With r2SCAN, we obtain for Cs2RbRh3F12 [No. 166] an avg. Bader charge (Cs) of 0.95 e, an avg. Bader charge (Rb) of 0.91 e, an avg. Bader charge (Rh) of 1.69 e and an avg. Bader charge (F) of -0.66 e.
Calculations on β-Hg(IO3)2 with r2SCAN+rVV10 yield an elastic constant C44 of 22.6 GPa, an elastic constant C55 of 17.0 GPa, an elastic constant C66 of 27.0 GPa, an elastic constant C15 of 2.7 GPa, an elastic constant C25 of -1.9 GPa and an elastic constant C35 of -5.6 GPa.
With r2SCAN, we obtain for olivine-type NaLuSiO4 a phonon free energy at 50 K of 76 meV/atom, a phonon free energy at 100 K of 75 meV/atom, a phonon free energy at 200 K of 66 meV/atom, a phonon free energy at 298 K of 50 meV/atom, a phonon free energy at 600 K of -32 meV/atom and a phonon free energy at 1000 K of -194 meV/atom.
Calculations on CaIr6Al12 [No. 166] with r2SCAN yield an elastic constant C11 of 193 GPa, an elastic constant C12 of 89.8 GPa, an elastic constant C13 of 91.6 GPa, an elastic constant C33 of 216 GPa, an elastic constant C44 of 62.1 GPa and an elastic constant C14 of -19.1 GPa.
With r2SCAN+rVV10, we obtain for Zn2In2S5 [No. 160] (evaluated at temperature T = 300 K) a v_median of heat carriers along the axis of largest κ of 1.6 km s⁻¹ and a median lifetime of heat-carrying phonons along the direction of highest thermal conductivity of 9.2 ps.
Calculations on the C_{O} defect in Aurivillius-phase Bi2W2O9 [No. 60] (8d site (0.25, 0.01, 0.41), growth conditions most favorable to the defect) with r2SCAN with HSE06 band edges (remark: further charges may be stable) yield a formation energy at the VBM for charge state +4 of -5.97 eV, a formation energy at the VBM for charge state -1 of 7.34 eV and a formation energy at the VBM for charge state -2 of 9.33 eV.
Calculations on MoVSe4 [No. 187] (cell parameters taken from MoVS4) with PBEsol yield a theoretical band-gap energy of 0.00 eV.
Calculations on TiWNi6 [No. 187] with r2SCAN yield a total magnetic moment per atom of 0.00 μ_B/atom.
With r2SCAN, we obtain for CdZn2O3 [Cc] a formation energy of -1.46 eV/atom.
With r2SCAN with HSE06 band edges, we obtain for the C_{N} defect in ZnAl2GeN4 [No. 121] a (2+/1+) level relative to the valence band maximum of 0.06 eV, a (2+/1+) level's depth below the conduction band minimum of 4.17 eV, a (1+/0) level relative to the valence band maximum of 0.63 eV, a (1+/0) level's depth below the conduction band minimum of 3.60 eV, a (0/1−) level relative to the valence band maximum of 1.90 eV and a (0/1−) level's depth below the conduction band minimum of 2.33 eV.
Calculations on the (10-17) facet of YScN2 [No. 166] (terminated by half a plane of Sc over N) with r2SCAN yield an E_surf of 1.77 J/m^2.
Calculations on As2Te2Se [No. 166] with r2SCAN+rVV10 shifted to the HSE06 gap yield a n(0) of 5.83, an electronic dielectric constant of 34.0, a real part of the complex refractive index at 589 nm of 6.83, a long-wavelength refractive-index anisotropy of 0.835, a birefringence value (Δn) at λ = 589 nm of 2.040 and a direct absorption onset at α = 1 μm⁻¹ of 1.03 eV.
Calculations on NaMnBr3 [No. 148] with r2SCAN+U+rVV10 yield an in-plane (ab) electron effective mass of 4.7 m₀.
Calculations on V5W4Al [No. 123] with r2SCAN yield a reflectance at 450 nm of 53 %, a reflectance at 550 nm of 55 %, a reflectance at 633 nm of 58 % and a reflectance at 650 nm of 59 %.
Calculations on Mo2RuRh3Si2 [No. 107] with MS-PBEl yield a density of states N(E) averaged over approximately EF ± 0.4 eV of 0.470 states/eV per atom.
With r2SCAN+rVV10 and r2SCAN, we obtain for NaH6TeO6F [No. 146] (remark: signs depend on the cell's orientation) a piezoelectric matrix element e11 (stress-charge form) of -0.09 C m⁻², a piezoelectric matrix element e14 (stress-charge form) of 0.03 C m⁻², a piezoelectric matrix element e15 (stress-charge form) of -0.01 C m⁻², a piezoelectric matrix element e22 (stress-charge form) of -0.03 C m⁻², a piezoelectric matrix element e31 (stress-charge form) of 0.30 C m⁻² and a piezoelectric matrix element e33 (stress-charge form) of 0.71 C m⁻².
Calculations on Rh2S3 [Pbcn] with HSE06+D3 yield a theoretical minimum direct band gap of 1.17 eV. Experimentally, it has a band gap of 0.8 eV (300 K, thermal activation).
With HSE06, we obtain for Cu_{i} diffusion in rutile SnO2 (doubly positive, unpaired electrons: 1) an energy barrier for migration along [0 0 1] of 0.29 eV.
Calculations on amorphous HfAlOxNy (Hf:Al = 64:36, O:N = 88:12) with r2SCAN (remark: a learned potential made the glass) yield a total dielectric constant (electronic + ionic) of 16.048.
With r2SCAN, we obtain for the (100) facet of Cu2B2Se3S [No. 31] (remark: may be polar) an E_surf of 0.41 J/m^2.
Calculations on CaB2N2H10 [C2] with HSE06 yield an electronic dielectric constant of 2.74, a refractive index (RI) of 1.66, a birefringence magnitude of 0.039, a sub-bandgap reflectance of 0.061 and an electronic polarizability of 10.5 Å³ per formula unit.
With r2SCAN, we obtain for La3PdCu2In3 [No. 189] a real permittivity ε′ at 633 nm of 2.8 and an optical dielectric constant (imaginary part, 633 nm) of 22.
With HSE06, we obtain for La4B2CI5 [No. 12] a theoretical fundamental gap including spin–orbit effects of 0.00 eV.
With r2SCAN+rVV10, we obtain for tetragonal Bi2O2Se (101) on a zircon-type HfSiO4 (100) substrate a work of interfacial separation of 0.583 J/m^2, a shortest nearest-neighbour distance across the interface of 1.99 Å and an interface dipole of -1.52 eV.